Simulation summary

r2SCAN gives the (001) surface of tetragonal La1 Ni2 Sn2 (space group I4/mmm, No. 139) (outermost layer a half-occupied layer of La, subsurface Sn) an out-of-plane displacement of outer lanthanum atoms (positive away from the slab centre) of -0.56 angstrom. r2SCAN predicts that rock-salt ScN (space group Fm-3m, No. 225) has a rate of change of the top mode's frequency with pressure of 4.2 cm-1/GPa, a −d ln ω_max/d ln V of 3.02, a minimum mode Grüneisen parameter for frequencies at or above 50 cm-1 of 3.02 and a bulk modulus of 213 GPa. When ScN (Fm-3m) is measured, the bulk modulus is 221 GPa (powder, synchrotron XRD in a diamond anvil cell to 53.9 GPa). SevenNet-l3i5 (machine-learned potential) predicts that tetragonal Ni1 Rh2 Zr1 (space group P4/mmm, No. 123) has a softest optical mode frequency at q = 0 (negative if unstable) of 121.8 cm⁻¹. r2SCAN predicts that the (31-2) surface of monoclinic Lu3 Mg1 N5 Zr1 (space group Cm, No. 8) has a surface energy γ of 1.27 J/m². r2SCAN+rVV10 predicts that tetragonal Au1 Ba1 Ir1 Sb2 (space group P4/nmm, No. 129) has a principal EFG component Vzz at the Ba site of 1.24 ×10²¹ V/m², a Ba quadrupolar asymmetry parameter ηQ of 0.00, a Ba quadrupolar coupling constant CQ (absolute value) of 7.08 MHz and a maximum barium nuclear quadrupole resonance (NQR) frequency of 3.54 MHz. r2SCAN+rVV10 gives tetragonal Ba1 Ca1 Sb1 (space group P4/nmm, No. 129) an elastic modulus c11 of 57.6 GPa, an elastic modulus c12 of 20.5 GPa, an elastic modulus c13 of 14.5 GPa, an elastic modulus c33 of 61.0 GPa, an elastic modulus c44 of 14.0 GPa and an elastic modulus c66 of 32.6 GPa. r2SCAN+rVV10 gives triclinic P2 Se7 (space group P-1, No. 2) a bulk modulus divided by modulus of rigidity of 1.62, a P-wave velocity VP of 2.52 km s⁻¹, a shear wave velocity of 1.46 km s⁻¹, an average speed of sound of 1.62 km s⁻¹, a characteristic Debye temperature Θ of 161 K and a minimal lattice thermal conductivity (k_min) of 0.34 W/(m·K). r2SCAN with spin–orbit coupling gives monoclinic Bi2 Se3 (space group P2₁/m, No. 11) (remark: The undoped crystal's own electrons and holes change the coefficient by 10 μV/K or more up to 10¹⁹ per cm³ at 600 K and up to 10²⁰ at 900 K, and the second set's often at heavier doping and lower temperature too. Those values, of which some even have their sign reversed, hang on the gap, and on giving electrons and holes the same relaxation time. r2SCAN usually makes a gap too narrow. HSE06 gives these bands a gap of 0.62 eV) a ni at 300 K of 1.9e+15 cm^-3, a ni at 600 K of 7e+17 cm^-3 and a ni at 900 K of 7.6e+18 cm^-3.